Computed values

Ca2CdI6 in C2/m, sheet, 1L / HSE06+D3 / cleavage energy Ecl 0.11 J m-2
Cs2InCrF6 in Fm-3m / r²SCAN+U / critical temperature for antiferromagnetic order 1.3 K / T_MFA 2.0 K / Weiss constant θ -4.8 K / magnon bandwidth 0.59 meV
CaPd2As3P in Imm2 / r²SCAN (remark: doubtful: the cell and its end members may not have kept one structure) / alloy formation enthalpy from the I4/mmm parent compounds CaPd2P4 and CaPd2As4 12.35 meV per atom
RbKNaCl3 in P2_1/m / r²SCAN+rVV10 shifted to the HSE06 gap / photon energy at which the direct absorption coefficient reaches 1 μm⁻¹ 6.23 eV / theoretical absorption edge offset above Eg 0.21 eV / photon energy at which the direct absorption coefficient reaches 10 μm⁻¹ 7.03 eV / direct absorption coefficient at 589 nm 0.00 per μm / ideal PCE at 0.5 μm absorber thickness (direct transitions only) 0.0 %
YHfRu2 in P4/mmm / r²SCAN / N(EF) 0.38 per eV per atom
Sr2Pd5Cu5 in Pmmm / r²SCAN / G 49.8 GPa / tensile modulus 130 GPa / transverse contraction ratio 0.31 / ρ_calc 8.31 g/cm^3 / bulk modulus 111 GPa / elastic anisotropy index Aᵁ 0.06
NaP in P212121, P vacancy, site 4a at 0.15 0.18 0.12, in the growth that favours it most / r²SCAN with HSE06 band edges / defect formation enthalpy with the Fermi energy at midgap 1.07 eV
PbN2Br2 in C2/m / r²SCAN+rVV10 / electron effective mass m* 0.52 m0
Zr3Ti3Ge2Sb in P-62m / r²SCAN+SOC / N(E) within ~0.2 eV of EF 0.423 states/eV per atom
Rb2KInBr6 in P2_1/c / r²SCAN+rVV10 / ΔE_hull 11 meV per atom / cohesive energy (E_coh) 3.03 eV/atom / ρ_calc 3.79 g/cm^3
Sr2YS3 in I4/mmm / GGA-PBEsol / cell volume per atom 24.0 Å^3/atom
SrOs2O6 in P-31m / LDA / B0 109 GPa
Sr4NiFe3O12 in Im-3m / r²SCAN / theoretical Eg 0.00 eV
Ba2Pt3CuZn4 in P-4m2 / r²SCAN / bare plasma frequency ωpl 3.91 eV / root-mean-square Fermi velocity 5.81 ×10⁵ m/s / product of electrical resistivity ρ and carrier mean free path λ 20.0 ×10⁻¹⁶ Ω m² / ħω_p,min 2.91 eV / maximum plasma energy ħω_p 4.33 eV / electrical resistivity times electron mean free path (ρ·λ) for transport along the best axis 16.7 ×10⁻¹⁶ Ω m²
NaAlTe2 in P3_121, (11-21) surface / r²SCAN / γ_surf 0.29 J m-2
CsUO3 in Pm-3m / r²SCAN+U / mean atoms-in-molecules (AIM) charge on Cs 0.82 e / mean atoms-in-molecules (AIM) charge on U 2.83 e / mean atoms-in-molecules (AIM) charge on O -1.22 e
Pd3Ga2S2 in R-3m / r²SCAN / ε′(633 nm) -0.60 / imaginary relative permittivity (2nk) at 633 nm 9.8
SrCu6Si2 in P4/mmm / r²SCAN / 4d-projected local density of states at the Fermi level per eV per strontium atom 0.31 / 3d-projected local density of states at the Fermi level per eV per copper atom 0.10 / 3p-projected local density of states at the Fermi level per eV per silicon atom 0.37
Ni3Sn in P6_3/mmc, uniaxial strain ε = +1% along [11-20] / r²SCAN / cell volume per atom 12.6 Å^3/atom; vs expt.: unstrained Ni3Sn (P63/mmc): volume = 12.89 Å³/atom (diffraction)
cubic NaF(100)/hexagonal MgTe(10-10), coincidence cell 2 / r²SCAN+rVV10 / interfacial work of separation 0.401 J m-2 / d_min (film–substrate) 1.93 angstrom / interfacial dipole shift -2.79 eV
TlBiF4 in P2_1/m / r²SCAN shifted to the HSE06 gap / zero-frequency electronic refractive index 1.91 / ε_inf 3.65 / index of refraction at 589 nm 1.96 / Δn(λ → ∞) 0.096 / 589 nm birefringence 0.115 / Abbe number (νd) 27
Pb2SnS3 in Pmmn, +0.5% biaxial strain in the (001) plane / HSE / unit cell dimension a 4.203 angstrom / cell parameter along the b axis 12.60 angstrom / c 6.119 angstrom / ρ_calc 6.452 g/cm^3 / ⟨dNN⟩ 2.709 angstrom / minimum distance from Pb to its nearest neighbors 2.775 angstrom
BaPbI4 in C2/m / r²SCAN+rVV10 / ΔE_hull 61 meV per atom / cohesive energy (E_coh) 3.21 eV/atom / ρ_calc 5.04 g/cm^3 / spin-orbit-corrected formation energy per atom -1.300 eV/atom
K2Ni(NO3)4 in Cc / r²SCAN+U / mean atoms-in-molecules (AIM) charge on K 0.91 e / mean atoms-in-molecules (AIM) charge on Ni 1.40 e / mean atoms-in-molecules (AIM) charge on N 0.90 e / mean atoms-in-molecules (AIM) charge on O -0.57 e